Simulation summary

BaNiO3(11-20) (P63/mmc) on NaH(100) (Fm-3m)
functional: r²SCAN+rVV10
work of separation: 0.70 J/m^2
shortest distance across the interface: 2.32 angstrom
interface dipole Δ: 0.45 eV

RbSc(SeO3)2 (P63mc)
functional: BLYP
computed energy gap: 4.03 eV
experiment: optical gap 4.9 eV (298 K, UV-vis diffuse reflectance)

Ca2NiPd (Immm)
functional: r²SCAN-L
DOS near EF (about ±0.4 eV): 0.469 states/eV per atom

RbCdFeCl5 (C2/c)
functional: r²SCAN+U+rVV10
energy above hull (E_hull): 51 meV/atom
density: 3.22 g cm⁻³

amorphous Ti69Ir25Zr6
functional: r2SCAN
remark: a learned potential made the glass
density: 8.593 g cm⁻³
mean number of nearest neighbours: 12.623
mean bond length ⟨d⟩: 2.889 angstrom
formation energy relative to the pure elements: -0.458 eV/atom

ScCuB4 (Pbam)
functional: r2SCAN
interband ε2 averaged over 800–2500 nm: 21

Ru7B3(11-20) (P63mc) deposited on ScAlN2(010) (Pmc21) [wurtzite (10-10)]
functional: r²SCAN+rVV10 with HSE06 band edges
remark: this method failed a lab check: a barrier's change between two metals on one substrate
barrier height ΦBn: 2.26 eV
barrier height ΦBp: 1.95 eV

Pb2ReO5 (P2/c)
functional: r²SCAN shifted to the HSE06 gap
long-wavelength limit of the optical refractive index n∞: 3.13
high-frequency dielectric constant: 9.82
Δn(λ → ∞): 0.631
589 nm birefringence: 0.878
optical absorption edge at 1 μm⁻¹ (direct transitions only): 1.27 eV

Bi2P4O13 (C2/c), La incorporated on the Bi sublattice
functional: r²SCAN with HSE06 band edges
remark: further charges may be stable
full width at half maximum of the emission band at room temperature for electron capture at charge +1: 0.81 eV

HfMnSb2 (P-3m1), (01-11) slab
functional: r2SCAN
surface energy per unit area: 0.85 J/m^2

Co2FeSi (P4/mmm)
functional: r2SCAN
E_form: -0.37 eV/atom
experiment: Co2FeSi (Fm-3m): formation enthalpy -154 kJ/mol (powder, 298 K, high-temperature direct synthesis calorimetry)

V5S9 (C2/m)
functional: r2SCAN
maximum on-site magnetic moment: 1.55 μB
Js: 0.32 T
absolute value of the spin polarization at EF: 100 %
magnetic energy difference ΔE = E_other − EFM (lowest-energy other order): 8 meV per magnetic atom